Computed values

HSE06 predicts that tetragonal SrHfO3 in I4/mcm has a theoretical smallest direct gap of 5.79 eV, a theoretical band gap with SOC of 5.64 eV and a theoretical spin-orbit-corrected direct band-gap energy of 5.65 eV. Experiment gives SrHfO3 (Pnma) a band gap of 6.1 eV (film, spectroscopic ellipsometry). Experiment gives SrHfO3 (cubic perovskite, Pm-3m) a band gap of 6.1 eV.
r2SCAN gives P2 Sc5 in P-1 a Sc 3d PDOS per atom integrated over occupied states of 1.9, a centroid of the occupied Sc 3d PDOS (EF = 0) of -1.51 eV, a P 3p PDOS per atom integrated over occupied states of 4.1 and a centroid of the occupied P 3p PDOS (EF = 0) of -3.78 eV.